First-principles data

## sinoite (Si$_2$N$_2$O), antisite nitrogen on the oxygen sublattice paired with aluminum incorporated on the silicon sublattice
DFT-HSE06 results
acceptor ionization energy (0/1-): 1.49 eV
trap depth E$_c$ − E$_t$ (0/1-): 5.12 eV
trap level E$_t$ − E$_v$ (1-/2-): 3.54 eV
trap depth E$_c$ − E$_t$ (1-/2-): 3.07 eV

## Ag$_2$MgGeSe$_4$ in I$\bar{4}$, #82, electrons
r2SCAN + spin-orbit coupling results
largest ratio of power factor to scattering time at room temperature with a thermopower of at least 100 μV/K in magnitude: 1.4 ×10¹⁰ W/(m K² s)
largest ratio of power factor to scattering time at 600 K with a thermopower of at least 100 μV/K in magnitude: 4.0 ×10¹⁰ W/(m K² s)
largest ratio of power factor to scattering time at 900 K with a thermopower of at least 100 μV/K in magnitude: 17 ×10¹⁰ W/(m K² s)

## NiCu$_2$Au in I4/mmm, #139
DFT-r2SCAN results
formation energy: 0.0 eV/atom

## DyCuSb2 in P4/nmm
DFT-r2SCAN results
⟨V$_{Bader}$⟩(Dy): 17.5 Å3
⟨V$_{Bader}$⟩(Cu): 14.9 Å3
⟨V$_{Bader}$⟩(Sb): 29.1 Å3

## CsInTe$_2$ in C2/c, #15
AM05 results
unit-cell edge length a: 12.517 Å
unit-cell parameter b: 12.518 Å
unit-cell edge length c: 18.302 Å
unit-cell angle β: 99.82 deg

## TlCoScF$_6$ in C2/m, #12
r2SCAN+U results
net magnetization: 0.0 μB per atom

## tetragonal CdSiAs$_2$(110)/cubic AlAs(110)
r2SCAN+rVV10 results
work of separation (WoS): 1.63 J/m2
smallest atom-to-atom distance between the two slabs: 2.40 Å
dipole at the interface: -0.06 eV

## CsSr$_2$Cl$_5$ in Immm, #71
r2SCAN+rVV10 results
stiffness matrix element C$_{11}$: 39.5 GPa
stiffness matrix element C$_{12}$: 17.2 GPa
stiffness matrix element C$_{13}$: 13.3 GPa
stiffness matrix element C$_{22}$: 57.1 GPa
stiffness matrix element C$_{23}$: 16.4 GPa
stiffness matrix element C$_{33}$: 48.3 GPa

## Y2Rh5Ge2Bi in P4/mbm
DFT-r2SCAN results
imaginary part of the dielectric constant due to interband transitions at 0.5 eV: 55
imaginary part of the dielectric constant due to interband transitions at 0.75 eV: 36
imaginary part of the dielectric constant due to interband transitions at 1 eV: 27
imaginary part of the dielectric constant due to interband transitions at 1.25 eV: 21
imaginary part of the dielectric constant due to interband transitions at 1.5 eV: 19
imaginary part of the dielectric constant due to interband transitions at 2 eV: 15

## PbAlIO$_6$ in P312, #149, calculated at 300 K
DFT-r2SCAN results
median free path of the heat carriers: 12 nm
median v$_g$ of heat-carrying phonons: 2.3 km/s
median τ of heat-carrying phonons: 7.7 ps

## SrCaPdZn in R3m
r2SCAN+rVV10 results
stiffness matrix element C$_{11}$: 63.4 GPa
stiffness matrix element C$_{12}$: 36.5 GPa
stiffness matrix element C$_{13}$: 14.9 GPa
stiffness matrix element C$_{33}$: 32.2 GPa
stiffness matrix element C$_{44}$: 8.3 GPa
stiffness matrix element C$_{14}$: 3.1 GPa

## Y$_2$Ni$_5$Zn$_5$ in Pmmm, #47
DFT-r2SCAN results
average volume per atom: 15 Å³/atom

## CuO in P42/mmc
DFT-r2SCAN results
largest magnetic moment from the spin density integrated over an atomic sphere: 0.58 Bohr magnetons
altermagnetic stabilisation energy, min E$_{other}$ − min E$_{AM}$: -16 meV per magnetic atom
experimental value: CuO (monoclinic tenorite, AF1 collinear AFM phase, C2/c): ordered moment = 0.68 μB (for Cu, neutron diffraction)

## Ca$_2$Fe(BO$_3$)$_2$ in P$\bar{1}$, #2
r2SCAN+U results
stiffness matrix element C$_{11}$: 197 GPa
stiffness matrix element C$_{12}$: 102 GPa
stiffness matrix element C$_{13}$: 83.2 GPa
stiffness matrix element C$_{22}$: 224 GPa
stiffness matrix element C$_{23}$: 62.1 GPa
stiffness matrix element C$_{33}$: 163 GPa

## BaGdAgFeO$_5$ in P4mm, #99
DFT-HSE06 results
calculated bandgap: 0.2 eV

## MgGa$_4$P$_4$S in R3m, #160, same cell size and shape as CdGa$_4$P$_4$S
RS-DDH results
calculated E$_g$^dir: 2.048 eV

## CdGe$_2$O$_5$ in P$\bar{1}$, #2
DFT-r2SCAN results
calculated density: 6.24 g cm⁻³
formation energy ΔE$_{cp}$ relative to the most competing phases: 7 meV/atom
cohesive energy E$_c$: 4.58 eV/atom

## FeV(PO4)2F2 in P-1
r2SCAN+U results
stiffness matrix element C$_{11}$: 190 GPa
stiffness matrix element C$_{12}$: 38.5 GPa
stiffness matrix element C$_{13}$: 48.5 GPa
stiffness matrix element C$_{22}$: 152 GPa
stiffness matrix element C$_{23}$: 38.5 GPa
stiffness matrix element C$_{33}$: 145 GPa

## Pb$_2$Ti$_3$O$_8$(110) surface in C2/m, #12, O termination above O and Pb, from the bulk band edges
r2SCAN+rVV10 results
conduction band minimum below the vacuum level: 3.2 eV

## ErCu4Zn in F-43m, on the lattice of ScCu4Zn
PBEsol+SOC results
calculated bandgap: 0.0 eV

## LaCeSe$_2$F$_2$ in P4mm, #99
DFT-r2SCAN results
N$_v$ at room temperature: 2.6e+20 cm⁻³
splitting between the top valence band and the next same-spin band: 0.96 eV
energy separation between the spin-up and spin-down valence-band maxima: 0.94 eV

## trigonal RbAgRuF6 in P312
DFT-r2SCAN results
electron DOS effective mass: 14 m₀
electron effective density of states (Nc) at room temperature: 1.3e+21 cm⁻³
splitting between the lowest CB and the next like-spin CB: 0.00 eV
energy offset to the CBM of the other spin channel: 1.81 eV
effective mass of holes: 19 m₀
m$_h$* (DOS): 12 m₀

## BaIrSi$_2$ in C222$_1$, #20
DFT-r2SCAN results
free-carrier plasma frequency: 1.27 eV
r.m.s. Fermi speed: 1.80 ×10⁵ m/s
interconnect figure of merit ρλ: 57.4 ×10⁻¹⁶ Ω m²
minimum plasma frequency: 1.07 eV
maximum plasma energy ħω_p: 1.52 eV
figure of merit ρλ along the optimal transport axis: 42.2 ×10⁻¹⁶ Ω m²

## FeIr$_2$Ga$_3$ in P4/mmm, #123, same cell size and shape as FeCo$_2$Ga$_3$
PET-OMat-S (machine-learned potential) results
C$_{44}$: 149.2 GPa
Poisson's ratio ν$_H$ in the Hill approximation: 0.322
polycrystalline longitudinal elastic wave velocity v$_l$: 6.069 km/s
transverse acoustic velocity v$_T$ in polycrystalline form: 3.109 km/s
θ$_D$ from elastic constants: 452.9 K